First-principles data

According to r²SCAN+rVV10, P2NHF4 [P21/c] has a mean Bader basin volume (P) of 14.6 Å³, a mean Bader basin volume (N) of 15.4 Å³, a mean Bader basin volume (H) of 3.1 Å³ and a mean Bader basin volume (F) of 15.5 Å³.
At the PET-OMAD-S (machine-learned potential) level, LiSeAsS [Pm] shows a shear modulus (Hill average) of 20.74 GPa, a Young's modulus (Hill average) of 51.76 GPa, a Poisson's ratio (Hill average) of 0.248, a longitudinal speed of sound in a polycrystal of 3.895 km/s, a transverse speed of sound in a polycrystal of 2.254 km/s and an elastic Debye temperature of 276.2 K.
At the G₀W₀@r²SCAN level, CaAlSiN3 [Cc] (on the r2SCAN structure) shows a theoretical least direct gap of 5.66 eV. In experiments on CaAlSiN3 (alloy, Cmc21), the band gap is 5.0 eV.
At the DFT (r2SCAN) level, BiTi4N2S [P-6m2] shows a width of hyperbolic range of 0.00 eV and a mean interband ε2 from 800 to 2500 nm of 39.
According to DFT (r2SCAN), a lanthanum–silicon defect pair (La_Zr–Si_Zr) in m-zirconium(IV) oxide (remark: the host may rearrange around La_Zr–Si_Zr(+1)) has a binding energy (positive if they attract) (La_Zr(0) + Si_Zr(+1) → La_Zr–Si_Zr(+1)) of 0.90 eV.
According to r²SCAN+rVV10, TaNi2TeSe2 [P21/m] has an elastic constant (C46) of 18.6 GPa.
According to DFT (r2SCAN), a neutral vacant oxygen site in silicon(IV) oxide [Ibam] has a change of the net moment by a vacancy of 0.00 μB.
According to DFT (r2SCAN), La2ScAu2 [P4/mbm] has a net spin moment (with spin-orbit coupling) of 0.24 μB per formula unit.
At the WC level, K2SF6 [Fm-3m] shows a theoretical smallest direct gap of 3.890 eV.
According to vdW-DF-C09, SrCuGe [P63/mmc] has a density of states within about 0.2 eV of the Fermi level of 0.907 states/eV per atom.
At the G₀W₀@HSE06 level, ditantalum pentoxide [Pnma] (start: HSE06) shows a least direct gap by G0W0 from HSE06 of 5.60 eV and an excess of the least direct gap over the band gap by G0W0 from HSE06 of 0.00 eV. In experiments on Ta2O5 (Amm2), the band gap is 4.0 eV (powder, diffuse reflectance).
At the DFT (r2SCAN) level, Mo4B [P4/mbm] shows a theoretical band gap of 0.00 eV.
According to DFT (r2SCAN), Mg3Ti2O7 [Cmc21] has an elastic constant (C44) of 60.8 GPa, an elastic constant (C55) of 83.1 GPa and an elastic constant (C66) of 107 GPa.
According to hybrid DFT (HSE06), Ca2BiSb2 [Immm] (-2.4% biaxial strain in the (100) plane) has a lowest optical phonon at the zone centre (negative if imaginary) of 51.61 cm⁻¹.
According to DFT (r2SCAN), PrCo4B [P6/mmm] has a shear modulus of 70.0 GPa, a Young's modulus of 182 GPa, a Poisson ratio of 0.30, a density of 8.31 g/cm³, a hydrostatic bulk modulus of 153 GPa and a universal anisotropy index of 0.09.
At the hybrid DFT (HSE06) level, the (001) surface of CaCu2O4 [Pmna] (ending in half a plane of O over Cu, from the bulk band edges) shows a surface ionization energy of 8.07 eV.
According to HSE06 + spin-orbit coupling, RhAsSe [P213] has a undoped Seebeck coefficient (900 K) of 419 μV/K.
At the DFT (r2SCAN) level, cupric metaphosphate [C2/c] (at 300 K) shows a lattice thermal conductivity (c) of 1.8 W/(m K).
According to r²SCAN with HSE06 band edges, a vacant strontium site in Sr2Zr3O8 [C2/m] has a unpaired electrons (charge +3) of 1, a unpaired electrons (charge +2) of 0.00, a unpaired electrons (charge -1) of 1 and a unpaired electrons (charge -2) of 0.00.
According to MACE-MPA-0 (machine-learned potential), Sc2InGaO6 [P-3m1] has an elastic constant C44 of 64.25 GPa, a Poisson's ratio (Hill average) of 0.370, a longitudinal speed of sound in a polycrystal of 6.457 km/s, a transverse speed of sound in a polycrystal of 2.929 km/s and an elastic Debye temperature of 422.5 K.
According to HSE06 + spin-orbit coupling, mobile electrons in NTP [R-3c] (remark: The electrons are so heavy that they may hop rather than move in bands, which the calculation assumes) has a Seebeck coefficient at 300 K (doping 1e+18 per cm³) of -737 μV/K, a Seebeck coefficient at 300 K (doping 1e+19 per cm³) of -538 μV/K, a Seebeck coefficient at 300 K (doping 1e+20 per cm³) of -340 μV/K and a Seebeck coefficient at 300 K (doping 1e+21 per cm³) of -145 μV/K.
At the DFT (r2SCAN) level, a strontium substitutional on lanthanum in La2Si2O7 glass (mean over sites, Fermi level at the valence band's top, against fcc Sr and double hcp La) (remark: the same calculation in HSE06 failed its lab check; a learned potential made the glass) shows a formation energy (charge 0) of 3.55 eV and a formation energy (charge -1) of 3.96 eV.
At the r²SCAN+U level, CoFeP4O12 [C2/c] shows an elastic constant (C46) of 1.7 GPa.
According to PBEsol, with HSE06's band energies, zinc-blende GaN [F-43m] has an acoustic phonons' share of the holes' resistance, to the nearest 5% of 45 %, a momentum relaxation time of holes of 55 fs, a hole mobility from full matrix elements, along the best axis of 98 cm²/(V s), a size of the Seebeck coefficient with 10¹⁸ holes per cm³, by that model of 580 μV/K, a holes' density-of-states mass on HSE06's bands of 2.44 mₑ and a weighted hole mobility, the mobility times the density-of-states mass to the power 3/2 of 370 cm²/(V s).
At the PET-OMat-S (machine-learned potential) level, In2AlP2Sb [P3m1] shows a lowest optical phonon at the zone centre (negative if imaginary) of 40.35 cm⁻¹.
At the DFT-LDA level, In4S2Te3Se [P1] (remark: doubtful: it includes the strain energy of another functional's geometry) shows an energy of mixing from In2STe2 and In2SSe2 in the Imm2 structure of 4.380 meV/atom.
According to hybrid DFT (HSE06), C18H12FNO3 [P-1] has a theoretical least direct gap of 2.02 eV and a theoretical band gap with spin-orbit coupling of 1.96 eV.
According to DFT (r2SCAN), Ti6Si2S [P-62m] has a permittivity at 633 nm (ε1) of -6.3 and a permittivity at 633 nm (ε2) of 19.
According to r²SCAN with HSE06 band edges, a chlorine substitutional on oxygen in dolomite calcium magnesium dicarbonate has a zero phonon line (hole capture at charge 0) of 4.28 eV, a relaxation energy (hole capture at charge 0) of 2.49 eV, a mean phonon energy (hole capture at charge 0) of 76 meV, a lower bound on the Huang Rhys factor (hole capture at charge 0) of 32.6, a classical barrier to nonradiative capture (hole capture at charge 0) of 0.32 eV and an emission peak if radiative (hole capture at charge 0) of 1.79 eV.
At the hybrid DFT (HSE06) level, As on In's site in amorphous InGaZnO4 (mean over sites) (remark: this method failed its lab check; a learned potential made the glass) shows an effective correlation energy U (charge +1) of -1.20 eV.
At the DFT (r2SCAN) level, the (010) surface of La4Ni3O10 [Cmce] shows a surface energy of 1.00 J/m².
At the r²SCAN+rVV10 level, P213 RuSi(110) on F-43m AlP(110) shows a work of separation of 2.01 J/m², a shortest distance across of 2.22 Å and an interface dipole of 0.65 eV.